{"formula": "ScFeAl", "sg": "Cmcm", "xc": "r2SCAN meta-GGA", "computed band gap [eV]": 0.00}
{"formula": "cryolite-type K3YF6", "sg": "P21/c", "xc": "r2SCAN+D4", "formation energy [eV/atom]": -3.60}
{"formula": "ScSb3Te6", "sg": "R-3m", "case": "Te 3d core level, reference: NiTe2, in space group 164", "xc": "r2SCAN meta-GGA", "binding energy from the valence band top [eV]": 572.14, "binding energy shift [eV]": -0.48, "initial state part of the shift [eV]": -0.92, "screening part of the shift [eV]": 0.44}
{"formula": "RbBiS2", "sg": "R-3m", "case": "at a temperature of 300 K", "xc": "r2SCAN+rVV10", "lattice thermal conductivity within one 100 nm grain (a) [W/(m K)]": 1.5, "lattice thermal conductivity within one 100 nm grain (b) [W/(m K)]": 1.5, "lattice thermal conductivity within one 100 nm grain (c) [W/(m K)]": 1.0}
{"formula": "CdTe", "case": "V_Te-Cl_Te associate", "xc": "r2SCAN meta-GGA", "remark": "the host may rearrange around Cl_Te–v_Te(-1)", "metastable transition level above valence band (0/-1) [eV]": 0.99}
{"formula": "Y2Ru3Zn", "sg": "R-3m", "xc": "r2SCAN meta-GGA", "states at the Fermi level per eV per atom of its element (Y 4d)": 0.44, "states at the Fermi level per eV per atom of its element (Ru 4d)": 0.67, "states at the Fermi level per eV per atom of its element (Zn 3d)": 0.019}
{"formula": "rutile GeO2", "sg": "P42/mnm", "case": "uniaxial strain ε = -0.8% along [001]", "experiment": "unstrained GeO2 (rutile, P42/mnm): band gap = 4.68 eV (10 K, optical absorption)", "xc": "GW (G0W0 from r2SCAN)", "computed band gap [eV]": 4.32}
{"formula": "Cd3ZnO4", "sg": "Pmn21", "xc": "HSE06 + spin-orbit coupling", "undoped carriers of each sign (900 K) [per cm³]": 2e+16}
{"formula": "Y2Zr6N7", "sg": "Fm-3m", "case": "spin-orbit: if heavy", "xc": "r2SCAN with the coupling to phonons", "Sommerfeld coefficient γ in r2SCAN, with any correction for spin-orbit coupling [mJ/(mol K²)]": 18.87}
{"formula": "Al14Si3N18", "sg": "P3m1", "xc": "HSE06 hybrid DFT", "computed band gap [eV]": 4.48}
{"formula": "Na3ScPa2Te6", "sg": "C2/m", "xc": "HSE06 hybrid DFT", "computed band gap [eV]": 0.00}
{"formula": "monoclinic HfO2", "case": "Mg_Hf defect", "xc": "PBE0", "remark": "the host may rearrange around Mg_Hf(+2); the host may rearrange around Mg_Hf(+1)", "transition level above valence band (+2/+1) [eV]": 0.54}
{"formula": "Ba2Ga3Al5", "sg": "Ibam", "xc": "r2SCAN meta-GGA", "elastic constant (C44) [GPa]": 35.9, "elastic constant (C55) [GPa]": 46.7, "elastic constant (C66) [GPa]": 45.1}
{"formula": "RaPb3Se4", "sg": "Cmmm", "xc": "r2SCAN+rVV10", "mean Bader basin volume (Ra) [Å³]": 30.4, "mean Bader basin volume (Pb) [Å³]": 26.9, "mean Bader basin volume (Se) [Å³]": 35.1}
{"formula": "(H3O)SO3F", "sg": "Pnma", "xc": "HSE06 hybrid DFT", "computed band gap [eV]": 7.77}
{"formula": "ZrTi2Pd4As4", "sg": "Pm", "xc": "r2SCAN meta-GGA", "elastic constant (C46) [GPa]": -0.6}